The electron affinity of the gold (Au) atom is 2.31 eV. Mercury (Hg) has no positive electron affinity: its atomic anion is unbound.